We ran PBEsol with the coupling to phonons on SrSn (Cmcm) and found that its γ is 2.63 mJ/(mol K²).

We ran hybrid DFT (HSE06) on cubic barium stannate (Pm-3m) and found that its N_v*K* for holes (HSE06) is 4.6, its density of states effective mass of holes calculated with the HSE06 hybrid functional is 5.17 m_0, its HSE06 hole effective mass along the lightest direction is 1.88 m_0, its HSE06 hole effective mass along the heaviest direction is 1.88 m_0, its min[E_VB1(k) − E_VB2(k)] for the top two valence bands near the VBM (HSE06) is 0.00 eV and its assured valence-band Fermi surface complexity factor N_v*K* from HSE06 is 4.6.

When HoCO2N (Cc) is calculated with DFT (r2SCAN), the formation energy per atom is -2.03 eV/atom.

When the (001) surface of HfOS (P213) (11.3 Å film) is calculated with HSE06@PBE, the E_vac − E_CBM is 2.43 eV.

We ran SevenNet-l3i5 (machine-learned potential) on NaNCO (R3m) and found that its volume is 14.8 Å^3/atom. Experimentally, it has a volume of 13.93 Å³/atom (diffraction).

When diamond (carbon) is calculated with GFN1-xTB (tight binding), the hole effective mass (harmonic mean over directions) is 0.427 m_0. Measurements on it find a hole mass of 1.1 m_e (diamond, single crystal, 1e+16 carriers per cm³, 300 K, type IIb, p-type, optical).

We ran r²SCAN+D4 on (NO)(BrF6) (R3) and found that its formation energy per atom is -0.83 eV/atom.

We ran MS2 on rock-salt potassium iodide (under 1 GPa) and found that its volume is 41.5 Å^3/atom. In experiments on KI (Fm-3m) at ambient pressure, the volume is 43.78 Å³/atom (diffraction).

When skutterudite cobalt triarsenide is calculated with DFT (r2SCAN), the directionally averaged lattice thermal conductivity κ_l at room temperature for a monoisotopic composition (Peierls–Boltzmann equation, r2SCAN) is 23.49 W/(m K) and the proportion of heat-carrying phonon scattering due to four-phonon interactions in an r2SCAN BTE calculation at room temperature is 4 %.

We ran hybrid DFT (HSE06) on potassium hexafluorobromate (KBrF6) (R-3m) and found that its calculated smallest direct gap is 5.00 eV.

When CaAl2Si2-type BaCd2As2 (P-3m1) is calculated with DFT-PBE, the volume is 28.4 Å^3/atom.

When AcGaO3 (Cm) is calculated with r²SCAN+rVV10 (remark: without LO-TO splitting), the highest optical phonon frequency at Γ is 662 cm⁻¹.

When lithium superoxide (LiO2) (C2/m) is calculated with r²SCAN+rVV10, the calculated band gap is 0.92 eV.

When SrCd2In (I4/mcm) is calculated with DFT (r2SCAN), the magnetization M is 0.00 μB/atom.

When KCuZnAs4 (I-4m2) is calculated with r²SCAN+rVV10, the crystal density is 4.75 g/cc, the formation energy ΔE_cp relative to the most competing phases is 100 meV atom⁻¹, the cohesive energy is 2.90 eV/atom and the density of states at the Fermi level is 0.22 per eV per atom.

When Mg3ZnO4 (Pm-3m) is calculated with DFT-PBEsol, the length of lattice vector a is 4.230 Å, the crystal density is 4.439 g/cc, the average nearest-neighbor distance is 2.115 Å, the min. O–1NN distance is 2.115 Å and the first-shell O bond distance (max.) is 2.115 Å.

When Zr3O4TeS (I4mm) is calculated with r²SCAN+rVV10, the volume is 15.2 Å^3/atom.

When Hf2AsTe2 (R-3m) is calculated with r²SCAN+rVV10, the crystal density is 8.85 g/cc, the formation energy ΔE_cp relative to the most competing phases is -7 meV atom⁻¹, the cohesive energy is 5.35 eV/atom and the density of states at the Fermi level is 0.29 per eV per atom.

We ran DFT (r2SCAN) on Co2VO5 (Cc) and found that its calculated band gap is 0.52 eV.

When Na2PtP (R3m) is calculated with DFT (r2SCAN), the volume is 19.0 Å^3/atom.

We ran r²SCAN+rVV10 on YPoCl (Pmmn) and found that its energy of exfoliation is 13.0 meV Å⁻².

We ran DFT (r2SCAN) on YPt5 (P6/mmm) and found that its formation energy per atom is -0.74 eV/atom.

When alpha-lithium oxide ((001)-plane biaxial strain: +1%) is calculated with PET-OMAD-S (machine-learned potential), the E(ε) − E(0) is 1.077 meV atom⁻¹ and the ⟨σ_∥⟩ (tension positive) is 2.105 GPa.

We ran DFT (r2SCAN) on HfTa3Al2C2 (P3m1) (in the unit cell of HfZr3Al2C2) and found that its electronic density of states near the Fermi level (within about 0.2 eV) is 0.415 states/eV per atom.